{"compound": "monoclinic MgO₁₀P₂Ti₂", "space_group": "No. 14", "method": "HSE06", "calculated smallest valence-to-conduction band separation at the same k-point [eV]": 5.27, "calculated density [g/cm3]": 3.26, "energy above the lowest-energy combination of other phases [meV atom⁻¹]": -6, "expt.": "band gap 3.37 eV (powder, diffuse reflectance)"}
{"compound": "orthorhombic S₄Se₂Si₃", "space_group": "No. 72", "method": "HSE06", "calculated smallest valence-to-conduction band separation at the same k-point [eV]": 3.18, "calculated band-gap energy (incl. SOC) [eV]": 3.09}
{"compound": "triclinic AgO₆Pm₃", "space_group": "No. 2", "method": "HSE06", "remark": "4f levels left out", "calculated smallest valence-to-conduction band separation at the same k-point [eV]": 2.62}
{"compound": "monoclinic AsCd₂Cl₂", "space_group": "No. 14", "method": "HSE06", "calculated smallest valence-to-conduction band separation at the same k-point [eV]": 2.09, "calculated band-gap energy (incl. SOC) [eV]": 1.91}
{"compound": "monoclinic Br₂₀FGeNb₉O₉", "space_group": "No. 8", "method": "r2SCAN", "calculated smallest valence-to-conduction band separation at the same k-point [eV]": 0.98}
{"compound": "orthorhombic Bi₂InRb₃", "space_group": "No. 72", "method": "r2SCAN+rVV10", "calculated smallest valence-to-conduction band separation at the same k-point [eV]": 0.42, "calculated band-gap energy (incl. SOC) [eV]": 0.07}
{"compound": "monoclinic O₁₂Pr₅Ru₂", "space_group": "No. 12", "method": "HSE06", "remark": "4f levels left out", "calculated smallest valence-to-conduction band separation at the same k-point [eV]": 1.95}
{"compound": "triclinic C₁₂H₁₁ClN₄O₄", "space_group": "No. 2", "method": "r2SCAN+rVV10", "calculated smallest valence-to-conduction band separation at the same k-point [eV]": 1.98}
{"compound": "orthorhombic F₆InTlZn", "space_group": "No. 74", "method": "HSE06", "calculated smallest valence-to-conduction band separation at the same k-point [eV]": 6.03, "calculated band-gap energy (incl. SOC) [eV]": 5.64, "calculated lowest direct energy gap with spin–orbit effects [eV]": 5.74}
{"compound": "trigonal O₈Ti₃Zn₂", "space_group": "No. 159", "method": "r2SCANh", "calculated smallest valence-to-conduction band separation at the same k-point [eV]": 3.81, "calculated density [g/cm3]": 4.73, "energy above the lowest-energy combination of other phases [meV atom⁻¹]": 43, "expt.": "ZnTi1.5O4 (alloy, spinel, Fd-3m): density 4.52 g/cm³ (X-ray density)"}
{"compound": "Mg3MnN3", "space_group": "Cmcm", "method": "HSE06", "calculated smallest valence-to-conduction band separation at the same k-point [eV]": 1.67}
{"compound": "Ba6Y2Fe4O15", "space_group": "P2/c", "method": "HSE06", "calculated smallest valence-to-conduction band separation at the same k-point [eV]": 4.07}
{"compound": "rock-salt GeS", "method": "HSE06", "calculated smallest valence-to-conduction band separation at the same k-point [eV]": 0.08, "calculated band-gap energy (incl. SOC) [eV]": 0.06, "calculated lowest direct energy gap with spin–orbit effects [eV]": 0.06, "expt.": "GeS (Pnma): smallest direct gap 1.6 eV (single crystal, room-temperature absorption), band gap 1.8 eV (300 K)"}
{"compound": "monoclinic Cs₂EuF₆Rb", "space_group": "No. 14", "method": "HSE06", "calculated smallest valence-to-conduction band separation at the same k-point [eV]": 5.30}
{"compound": "monoclinic Ge₂N₆Sr₅", "space_group": "No. 15", "method": "r2SCAN", "calculated smallest valence-to-conduction band separation at the same k-point [eV]": 1.98}
{"compound": "trigonal CsNaO₈Re₂", "space_group": "No. 164", "method": "HSE06", "calculated smallest valence-to-conduction band separation at the same k-point [eV]": 6.05, "calculated band-gap energy (incl. SOC) [eV]": 6.01, "calculated lowest direct energy gap with spin–orbit effects [eV]": 6.03}
{"compound": "WMo2O6", "space_group": "P42/mnm", "method": "HSE06", "calculated smallest valence-to-conduction band separation at the same k-point [eV]": 0.51}
{"compound": "C13H20BrNO2", "space_group": "P-1", "method": "HSE06", "calculated smallest valence-to-conduction band separation at the same k-point [eV]": 3.95, "calculated band-gap energy (incl. SOC) [eV]": 3.88}
{"compound": "monoclinic CKO₃Tl", "space_group": "No. 15", "method": "HSE06", "calculated smallest valence-to-conduction band separation at the same k-point [eV]": 4.66, "calculated band-gap energy (incl. SOC) [eV]": 4.33, "calculated lowest direct energy gap with spin–orbit effects [eV]": 4.47}
{"compound": "monoclinic Ag₅Cl₅Hg₄P₈", "space_group": "No. 12", "method": "HSE06", "calculated smallest valence-to-conduction band separation at the same k-point [eV]": 2.22, "calculated band-gap energy (incl. SOC) [eV]": 1.91}
{"compound": "orthorhombic H₄NiRa", "space_group": "No. 63", "method": "HSE06", "calculated smallest valence-to-conduction band separation at the same k-point [eV]": 0.95, "calculated band-gap energy (incl. SOC) [eV]": 0.26, "calculated lowest direct energy gap with spin–orbit effects [eV]": 0.94}
{"compound": "orthorhombic Cu₂GaHoO₇Sr₂", "space_group": "No. 46", "method": "HSE06", "remark": "4f levels left out", "calculated smallest valence-to-conduction band separation at the same k-point [eV]": 3.53}
{"compound": "monoclinic C₃₈H₃₂As₂", "space_group": "No. 5", "method": "HSE06", "calculated smallest valence-to-conduction band separation at the same k-point [eV]": 4.45, "calculated band-gap energy (incl. SOC) [eV]": 4.42}
{"compound": "monoclinic CaFeIO₂", "space_group": "No. 12", "method": "r2SCAN+U", "calculated smallest valence-to-conduction band separation at the same k-point [eV]": 1.78, "calculated band-gap energy (incl. SOC) [eV]": 1.62}